We ran r2SCAN+rVV10 on CsEuS2 (space group P63/mmc) and found that its bulk elastic modulus is 40 GPa.
When In on Cd's site in Na6CdCl8 (space group Fm-3m) (in the growth that favours it most) is calculated with r2SCAN with HSE06 band edges (remark: further charges may be stable), the defect formation energy at mid-gap is -0.24 eV.
We ran GGA-PBEsol on TaAsSe (space group Immm, no. 71) and found that its density of states N(E) averaged over approximately EF ± 0.2 eV is 0.533 states/eV per atom.
When CaHfV2O8 (space group I-4m2, no. 119) is calculated with r²SCAN (remark: without LO-TO splitting), the highest-frequency Γ mode without LO–TO splitting is 925 1/cm.
When Eu4B4O11F2 (space group C2/c, no. 15) is calculated with r²SCAN, the electron DOS mass mde is 21 mₑ, the CB effective density of states at room temperature is 2.5e+21 per cm³, the energy offset of the next same-spin conduction band is 0.00 eV, the opposite-spin CB edge relative to the overall CB minimum is 3.95 eV, the hole effective mass mp* is 7.6 mₑ and the mdh* is 5.5 mₑ.
When ZnGe(PO4)2 (space group C2/m, no. 12) is calculated with r²SCAN, the electron mass parallel to the b-axis is 0.41 mₑ, the me* at 5° from [101] is 0.45 mₑ and the me* at 5° from [10−1] is 0.51 mₑ.
When Ca3Ir7B2 (space group R-3m, no. 166) is calculated with r²SCAN, the L* value is 86, the CIELAB a* is -1, the b* coordinate in CIELAB colour space is 6 and the chroma (C*ab) is 6.
When PbIn2Te2Se2 (space group Cccm, no. 66) is calculated with r2SCAN+rVV10, the computed minimum direct band gap with spin-orbit coupling is 1.30 eV.
We ran r²SCAN on Ca3RhN3 (space group Cmcm, no. 63) and found that its small-sphere absorption in water over the 400–700 nm range is 6.6 μm²/μm³ and its small-sphere absorption in water over the 700–1350 nm range is 2.7 μm²/μm³.
When Ge5C3 (space group I-42m, no. 121) is calculated with PET-OMat-S+D3(BJ) (machine-learned potential), the lowest optical-branch frequency at the BZ center (negative for an imaginary mode) is 143.6 1/cm.
When ordered Sn0.3Si0.7 (space group I-4m2, no. 119) (+3% axial strain in the [110] direction) is calculated with AM05+SOC (remark: doubtful: the average over energy may be far from the value at the Fermi level itself, and can even change the other way), the density of states N(E) averaged over approximately EF ± 0.2 eV is 0.139 states/eV per atom.
When LiSr2NSe (space group P4/mmm, no. 123) is calculated with DFT-LDA, the ΔHf is -1.26 eV per atom.
When Hg2CdTe3 (space group Imm2) is calculated with HSE06+D3, the computed smallest direct gap is 0.57 eV, the computed band-gap energy (incl. SOC) is 0.27 eV, the crystallographic density Dx is 7.41 g/cm3 and the E_compound − E_competing phases is 4 meV per atom.
We ran GGA-PBEsol on tantalum diboride (space group Pmmn, no. 59) and found that its longitudinal wave speed cL in a polycrystal is 6.546 km/s, its polycrystalline shear wave velocity is 3.773 km/s and its Debye temperature from elastic constants is 573.3 K. Measurements on TaB2 (P6/mmm) find a Debye temperature of 545 K.
When sulvanite Cu3VS4 (space group P-43m, no. 215) is calculated with revTPSS, the computed Eg is 1.12 eV. When it is measured, the optical gap is 1.3 eV (at an unstated temperature, by infrared absorption).
We ran r2SCAN+rVV10 on In2GeS5 (space group Fddd, no. 70) and found that its cell volume per atom is 22.7 Å3/atom.
We ran r2SCAN+rVV10 with HSE06 band edges on the Ru (0001)/BaHI (001) contact (remark: this method failed a lab check: a barrier's change between two metals on one substrate) and found that its Schottky barrier Φn is 1.16 eV and its Schottky barrier Φp is 2.34 eV.
We ran r²SCAN on AgAuSn6 (space group R-3) and found that its unscreened free-electron (Drude) plasma energy is 6.81 eV, its minimum unscreened plasma energy over polarizations is 6.70 eV, its lowest plasmon energy is 12.54 eV, its LSPR quality factor −ε′/ε″ (λ = 633 nm) is 1.3, its solar absorptance at zero transmittance is 17 % and its visible light transmission (VLT) through a 10 nm film is 14 %.
When electrons in CaPb3 (space group Pm-3m, no. 221) is calculated with r2SCAN + SOC (remark: The undoped crystal's own electrons and holes change the coefficient by 10 μV/K or more up to 10²⁰ per cm³ at 300 K, up to 10²¹ at 600 K and up to 10²¹ at 900 K, and the second set's often at heavier doping and lower temperature too. Those values hang on the overlap, and on giving electrons and holes the same relaxation time. r2SCAN can close a real gap. HSE06 gives these bands no gap), the S at carrier concentration 1e+18 cm⁻³ and T = 900 K is -23 μV/K, the S at carrier concentration 1e+19 cm⁻³ and T = 900 K is -23 μV/K, the S at carrier concentration 1e+20 cm⁻³ and T = 900 K is -25 μV/K and the S at carrier concentration 1e+21 cm⁻³ and T = 900 K is -41 μV/K.
We ran PET-OMat-S (machine-learned potential) on ordered Na0.5Li0.5BeP (space group P-3m1, no. 164) and found that its cell volume per atom is 15.5 Å3/atom.
When FePdPt (space group P3m1, no. 156) is calculated with r²SCAN (remark: the magnetic order is undecided), the net magnetization is 0.00 μB per atom.
We ran r²SCAN on Y5Mg4Al4 (space group I4/m) and found that its Vzz(Mg) is 1.06 ×10²¹ V/m², its EFG asymmetry parameter η at the Mg site is 0.36, its magnitude of the Mg quadrupole coupling constant is 5.12 MHz, its highest Mg NQR frequency is 1.50 MHz, its Vzz(Al) is 1.12 ×10²¹ V/m² and its EFG asymmetry parameter η at the Al site is 0.56.
When CaGeIrO6 (space group P-31c) (at 600 K) is calculated with r²SCAN, the lattice thermal conductivity along the a axis within a single 100 nm grain is 4.5 W/mK, the κL along b in a single 100 nm grain is 4.5 W/mK and the intragrain lattice thermal conductivity along c for a grain size of 100 nm is 1.6 W/mK.
When the (0001) surface of Pr6IrO12 (space group R-3) is calculated with r²SCAN (remark: 4f levels left out), the surface IP is 5.29 eV.
We ran r²SCAN on LuOs2Si2 (space group I4/mmm, no. 139) (remark: metallic, and in good metals electrons carry most of the heat) and found that its bulk-to-shear modulus ratio is 2.16, its speed of longitudinal sound waves is 4.93 km/s, its shear wave velocity is 2.64 km/s, its average elastic wave velocity vm is 2.95 km/s, its TD is 346 K and its minimum lattice thermal conductivity κ_min is 0.88 W/mK.
We ran PET-OMat-S (machine-learned potential) on HgSb2SeSCl2 (space group Cm) (-2% biaxial strain in the (100) plane) (remark: doubtful: it relaxed to a cell whose proportions differ from the given one's by over 8%) and found that its cell volume per atom is 30.9 Å3/atom.
We ran r2SCAN+U+rVV10 on NiRh2F11 (space group Iba2, no. 45) and found that its valence band edge splitting ΔEv between spin channels is 0.41 eV and its opposite-spin conduction band edge above the CBM is 1.90 eV.
We ran r²SCAN on silver diphosphide (space group P21/c, no. 14) and found that its cell volume per atom is 18.9 Å3/atom. As measured, it has a volume of 18.76 Å³/atom (diffraction).
When substitutional bismuth on the selenium site (site 3 of 3) in zirconium triselenide (space group P21/m, no. 11) (4.17% Bi substitution) is calculated with rVV10, the density of states N(E) averaged over approximately EF ± 0.4 eV is 0.258 states/eV per atom.
When TiPt2Ge3 (space group Pm, no. 6) is calculated with PBEsol+DMFT, the largest local d moment surviving at long times in the paramagnet is 0.144 Bohr magnetons, the largest unscreened (instantaneous) d-shell local moment is 1.624 Bohr magnetons and the mass enhancement factor is 1.076.
When the (100) surface plane of TiNb2Ge2 (space group P4/mbm, no. 127) (film thickness 6.7 Å) is calculated with PET-MAD-S 1.6 (machine-learned potential), the γ_surf is 2.45 J/m².
We ran r2SCAN+rVV10 with HSE06 band edges on the BiOF (001)/CaHCl (001) heterojunction and found that its band offset VBM(BiOF) − VBM(CaHCl) is -1.41 eV.